Computed values

r²SCAN run on KLuRuH₆ (F-43m) (remark: without LO-TO splitting) finished: highest Γ-point phonon frequency = 1839 1/cm
r2SCAN+rVV10 run on Hg₂CdTeSe₂ (Cmc2₁) (remark: without LO-TO splitting) finished: highest Γ-point phonon frequency = 187 1/cm
MACE-MPA-0 (machine-learned potential) run on TiIrCoCu (Pmmm) (remark: without LO-TO splitting) finished: highest Γ-point phonon frequency = 260 1/cm
HSE06 run on 2H-AgAlO₂ (remark: without LO-TO splitting) finished: highest Γ-point phonon frequency = 819 1/cm; vs experiment: AgAlO2 (3-layer polytype, R-3m): highest zone-centre phonon = 711 cm⁻¹ (powder, Raman)